DFT results

Task: estimate the LAK result for In3GaAl2Sb5P (Cm).
Answer: atomic volume 32.0 Å³/atom

Q: What does HSEsol give for TaO2 (tantalum dioxide) (I41/a)?
A: The atomic volume is 11.5 Å³/atom.
Experimentally, it has a volume of 11.31 Å³/atom (diffraction).

Q: What does DFT (r2SCAN) give for Sc3GeN (P4/mbm)?
A: The atomic volume is 16.5 Å³/atom.

Q: What does DFT (r2SCAN) give for CaMnGa4 (Pmma)?
A: The atomic volume is 18.2 Å³/atom.

Q: What does DFT (LDA) give for alpha-oxygen (under an applied pressure of 1.5 GPa)?
A: The atomic volume is 13.1 Å³/atom.

Task: estimate the r2SCAN+U result for Na2Mg2Fe2(SO4)3(SeO4)3 (R3).
Answer: atomic volume 13.4 Å³/atom

Q: What does SOGGA give for ZnPd3Cu4 (Im-3m)?
A: The atomic volume is 12.7 Å³/atom.

Task: estimate the DFT (r2SCAN) result for Ti6TaSn3 (P21/m).
Answer: atomic volume 18.3 Å³/atom

Q: What does DFT (r2SCAN) give for Li5CuBi2 (P-4m2)?
A: The atomic volume is 18.0 Å³/atom.

Q: What does MACE-MPA-0 (machine-learned potential) give for MgSc2HfO6 (R3)?
A: The atomic volume is 11.9 Å³/atom.

Task: estimate the DFT (r2SCAN) result for KNaBaSn (F-43m).
Answer: atomic volume 35.7 Å³/atom

Q: What does DFT (r2SCAN) give for Ru3Al2Si (Cmmm)?
A: The atomic volume is 12.9 Å³/atom.